DFT results

## hexagonal AgPrGe (space group P6$_3$mc, no. 186)
GGA-PBE results
calculated density: 7.58 g/cm³
energy relative to competing phases: 12 meV/atom
density of states at the Fermi level: 0.14 per eV per atom

## RbSnAs (space group P63mc), gap: own, wavelength: 589, thickness: 500
r2SCAN with independent particles and r2SCAN's gap, where absorption reaches 1 per μm results
remark: by direct transitions alone, 0.27 eV above the indirect gap
optical absorption edge taken at α = 1 μm⁻¹: 0.82 eV

## Zr5TiO2 (space group P2221)
r²SCAN results
cell volume per atom: 17 Å3/atom

## w-BN (space group P6$_3$mc, no. 186), pressurized to 5 GPa
GFN1-xTB (tight binding) results
cell volume per atom: 6 Å3/atom
observed: BN (F-43m) at ambient pressure: volume 5.91 Å³/atom (diffraction)

## hausmannite (Mn$_3$O$_4$), start: HSE06
spin-polarised G₀W₀@HSE06 results
HSE06+G0W0 offset of the lowest empty d level above the conduction band minimum: 0.00 eV

## trigonal WHfSi (space group P3m1, no. 156)
r²SCAN results
formation enthalpy: 0.1 eV per atom

## hexagonal BiGdCa (space group P6$_3$/mmc, no. 194)
GGA-PBE results
calculated density: 7.39 g/cm³
energy relative to competing phases: 159 meV/atom
cohesive energy (E$_{coh}$): 3.27 eV per atom
density of states at the Fermi level: 1.12 per eV per atom

## RuAsTe (space group P21/c)
r²SCAN results
calculated density: 8.43 g/cm³
cohesive energy (E$_{coh}$): 4.29 eV per atom
observed: density 8.58 g/cm³ (arsenopyrite type, 298 K, X-ray density)

## BAl2P2As (space group I-4m2)
GGA-PBEsol results
frequency of the lowest Γ-point optical mode (negative values denote imaginary frequencies): 91.81 cm^-1
mean phonon thermal conductivity κ$_{ph}$ at a temperature of 300 K: 24.17 W m⁻¹ K⁻¹
κ$_L$ perpendicular to c at room temperature: 28.94 W m⁻¹ K⁻¹
average κ$_L$ at room temperature (isotopically pure): 24.30 W m⁻¹ K⁻¹

## delafossite CuYO$_2$ (space group R-3m, no. 166)
r²SCAN results
calculated density: 4.991 g/cm³
average nearest-neighbor distance ⟨d$_{NN}$⟩: 1.933 Å
average distance between Y and its 6 nearest neighbours: 2.282 Å

## orthorhombic AcLuS$_3$ (space group Cmcm, no. 63)
r²SCAN results
cell volume per atom: 25 Å3/atom

## monoclinic ordered Ba$_{0.5}$Ca$_{0.5}$Cl$_4$ (space group C2/m, no. 12)
DD-RSH-CAM with spin-orbit coupling results
calculated E$_g$^dir − E$_g$ (DD-RSH-CAM): 0.02 eV

## AuIn2 (space group Fm-3m), +1% biaxial strain in the (111) plane
RPBE results
cell volume per atom: 27 Å3/atom
observed: unstrained AuIn2 (Fm-3m): volume 22.91 Å³/atom (diffraction)

## hexagonal BaCuAs (space group P-6m2, no. 187)
SevenNet-0 (machine-learned potential) results
frequency of the lowest Γ-point optical mode (negative values denote imaginary frequencies): 83.11 cm^-1

## trigonal Mo$_2$SrN$_2$ (space group P-3m1, no. 164)
PBEsol with the coupling to phonons results
γ: 4.28 mJ/(mol K²)

## zinc blende ZnSe (space group F-43m, no. 216)
GGA-PBEsol results
formation enthalpy: -0.7 eV per atom
observed: formation enthalpy -163 kJ/mol

## CaB4O7 (space group R-3)
HSE results
calculated direct band gap: 7.01 eV

## cubic BiInLi$_2$ (space group Fm-3m, no. 225)
r2SCAN+rVV10 results
width of the hyperbolic energy window: 0.00 eV
CIELAB chroma C*$_{ab}$: 2
L*: 92
CIELAB red–green component: -1
CIELAB b*: 2
smallest principal plasma frequency ħω_p: 1.70 eV

## cubic Sn$_2$Na$_2$O$_3$ (space group I2$_1$3, no. 199)
r2SCAN+rVV10 results
calculated density: 4.89 g/cm³
energy relative to competing phases: 138 meV/atom
cohesive energy (E$_{coh}$): 4.09 eV per atom

## orthorhombic MnSnO$_4$H$_2$ (space group Fdd2, no. 43)
r2SCAN+rVV10 results
maximum local moment m$_{max}$: 4.20 μ_B
saturation magnetization: 0.00 T
E(lowest non-FM order) − E(FM): -22 meV per magnetic atom

## chalcopyrite AlAgTe$_2$
PET-OMAD-S (machine-learned potential) results
polycrystalline shear modulus in the Voigt-Reuss-Hill approximation: 16.31 GPa
Hill-averaged Young's modulus: 43.90 GPa
C$_{11}$: 62.77 GPa
C$_{12}$: 40.91 GPa
C$_{13}$: 40.56 GPa
C$_{33}$: 58.17 GPa

## Li2Ac3Rh7 (space group P63/mmc)
r²SCAN results
calculated density: 10.52 g/cm³
cohesive energy (E$_{coh}$): 4.78 eV per atom
density of states at the Fermi level: 0.69 per eV per atom

## tetragonal BaCs$_4$I$_6$ (space group I4/mmm, no. 139)
r2SCAN, of the electrons alone results
birefringence: 0.002
optical index n: 1.830

## SrTiO3 (space group P4mm), at 1.5 GPa
GGA-PBE results
calculated minimum vertical band gap: 2.274 eV
observed: SrTiO3 (cubic perovskite, Pm-3m) at ambient pressure: smallest direct gap 3.75 eV (Γ-Γ)

## Ge2O3Cl2 (space group Ccc2)
r2SCAN+D4 results
calculated density: 2.82 g/cm³
energy relative to competing phases: 95 meV/atom

## delta′-Al$_3$Li, (110)-oriented surface
r2SCAN+rVV10 results
E$_{vac}$ − E$_F$: 4.0 eV

## anticotunnite Na$_2$S
HSE results
calculated direct band gap: 3.23 eV

## MgZnSe2 (space group P3m1)
rSCAN results
harmonic average of the effective mass of holes over crystal directions: 0.406 mₑ

## hexagonal MnCoS$_2$ (space group P6$_3$mc, no. 186)
r²SCAN results
saturation magnetization: 0.00 T
E(lowest non-FM order) − E(FM): -214 meV per magnetic atom

## sulvanite-type TaCu$_3$S$_4$ (space group P-43m, no. 215)
r²SCAN results
calculated density: 5.01 g/cm³
cohesive energy (E$_{coh}$): 4.65 eV per atom

## orthorhombic NiK$_2$O$_3$ (space group Cmcm, no. 63)
r2SCAN+U results
calculated density: 2.90 g/cm³
energy relative to competing phases: 104 meV/atom

## A15 AlNb$_3$
r²SCAN results
formation enthalpy: -0.2 eV per atom
observed: formation enthalpy -77 kJ/mol (powder, 298 K, Knudsen effusion vapour pressure)